Computed values

Formula; Symmetry; Functional; Atomic volume [Å³ per atom]; experimental value
CoCl2 (cobalt dichloride); #61; DFT-PBE; 23; CoCl2 (R-3m): volume = 21.09 Å³/atom (diffraction)
CrRuF7; #11; r2SCAN+U; 13; -
Li2Mg(CO3)2; #5; PBE0; 11; -
CsLiCd3S4; R3m; DFT-r2SCAN; 26; -
TaMoS4; P3m1; rev-vdW-DF2; 19; -
KCu4S3; #194; DFT-r2SCAN; 17; -
KAu2BiP2; C2/c; r2SCAN+rVV10; 25; -
Mn2ZnPo4; #227; DFT-r2SCAN; 30; -